Computed values

Task: estimate the r2SCAN result for HfZr3Bi2As2 (P3m1, #156).
Answer: interband ε2 (0.5 eV) 57, interband ε2 (0.75 eV) 41, interband ε2 (1 eV) 33, interband ε2 (1.25 eV) 27, interband ε2 (1.5 eV) 20 and interband ε2 (2 eV) 17

Task: estimate the HSE06 result for LaCuTe (P-6m2, #187).
Answer: lowest optical phonon at the zone centre (negative if imaginary) -62.98 cm⁻¹

Q: What does r2SCAN give for Mn2Pt5Sn (Pbam)?
A: The net magnetic moment is 0.00 μB per atom.

Task: estimate the HSE06 result for ordered Zr0.5Ti0.5O2 (Pc, #7).
Answer: calculated band gap 4.59 eV
When Zr0.5Ti0.5O2 (alloy, Pbcn) is measured, the band gap is 3.65 eV (diffuse reflectance at room temperature).

Task: estimate the r2SCAN result for RhIr2 (P4/mmm).
Answer: reflectance (450 nm) 77 %, reflectance (550 nm) 77 %, reflectance (633 nm) 77 % and reflectance (650 nm) 77 %

Q: What does PBEsol give for a film, in (100) orientation, of Y2Zn2Al (thickness: approx. 10 Å, indexing: ordered cell, substitution: Sc for outermost Y)?
A: The work function is 3.32 eV.

Task: estimate the r2SCAN result for TaAu2Zn (P4/mmm, #123).
Answer: unscreened plasma energy of free electrons 7.23 eV, least unscreened plasma energy over polarisations 5.99 eV, lowest plasmon 12.68 eV, plasmonic quality −ε1/ε2 at 633 nm 0.68, sunlight absorbed by an opaque piece 33 % and daylight through a 10 nm film 41 %

Q: What does vdW-DF3-opt1 give for SnGe (P-3m1) (at 4 GPa)?
A: The volume is 26.6 Å³ per atom.

Q: What does r2SCAN give for Zn2SiS4 (I-42m, #121)?
A: The mean on site force constant (Zn) is 108 N/m, the mean on site force constant (Si) is 313 N/m and the mean on site force constant (S) is 170 N/m.

Q: What does r2SCAN give for Na3InO3 (P2_1/c, #14)?
A: The shear modulus is 24 GPa and the Young's modulus is 62 GPa.

Task: estimate the HSE06 result for Ti2Ru3Si (Cmmm, #65).
Answer: calculated band gap 0.00 eV

Q: What does r2SCAN give for Ba2LaTaO6 (C2/m)?
A: The quadrupole coupling size (La) is 25.4 MHz, the highest NQR line (La) is 5.19 MHz, the field gradient Vzz (Ta) is -1.98 ×10²¹ V/m², the field gradient's asymmetry (Ta) is 0.79, the quadrupole coupling size (Ta) is 152 MHz and the highest NQR line (Ta) is 30.4 MHz.

Q: What does r2SCAN give for V6FeIr (Amm2, #38)?
A: The volume is 13.0 Å³ per atom.

Task: estimate the r2SCAN result for Na3TaSSe3 (R3m, #160).
Answer: mean electronic relative permittivity 2.389, long-wavelength refractive index (mean over directions) 1.546 and birefringence (extraordinary less ordinary index) -0.021

Q: What does r2SCAN give for Li4Y3BiSe8 (R-3m, #166)?
A: The rms displacement at 298 K (Se, c) is 0.100 Å and the rms displacement at 298 K (Se, perpendicular to c) is 0.099 Å.

Q: What does r2SCAN + spin-orbit coupling give for RbSc(SeO4)2 (P-3, #147)?
A: The valence spin splitting is 0.00 meV, the valence spin splitting coefficient α is 0.00 eV Å, the conduction spin splitting is 0.00 meV and the conduction spin splitting coefficient α is 0.00 eV Å.

Q: What does r2SCAN+rVV10 give for Y3CTe2 (C2/c, #15)?
A: The unscreened plasma energy of free electrons is 2.92 eV, the least unscreened plasma energy over polarisations is 2.06 eV, the lowest plasmon is 1.11 eV, the width of clear window above plasmon is 0.27 eV, the sunlight absorbed by an opaque piece is 66 % and the daylight through a 10 nm film is 48 %.

Q: What does r2SCAN give for RbNa3Li12Si4O16 (I4/m, #87) (600 K)?
A: The frequency below which heat is carried (50%) is 54 cm-1 and the frequency below which heat is carried (90%) is 221 cm-1.

Q: What does MS1 give for a bismuth dopant on a tellurium site (Bi_Te) in Cd3SSeTe (Cc, #9) (sublattice concentration 1/6) (remark: doubtful: it includes the strain energy of another functional's geometry)?
A: The substitution energy is 2.02 eV.

Task: estimate the r2SCAN result for Rh5Al2Si (Pbam, #55).
Answer: formation energy -0.88 eV per atom

Task: estimate the r2SCAN result for Zr2MnPd9 (P4/mmm, #123).
Answer: mean Bader basin volume (Zr) 12.3 Å³, mean Bader basin volume (Mn) 11.4 Å³ and mean Bader basin volume (Pd) 16.9 Å³

Q: What does r2SCAN give for LiHo3S4 (Pm-3m, #221)?
A: The density is 6.49 g/cm³, the energy above competing phases is -15 meV/atom and the states at Fermi level is 0.20 per eV per atom.

Task: estimate the HSE06 result for Ca6S5Se (C2/m, #12) (-1% strain applied along the [100] axis).
Answer: calculated smallest direct gap 3.934 eV

Task: estimate the r2SCAN result for La(SeO4)Cl (C2/m, #12).
Answer: energy above hull 0.0 meV/atom, cohesive energy 4.68 eV/atom and density 4.13 g/cm³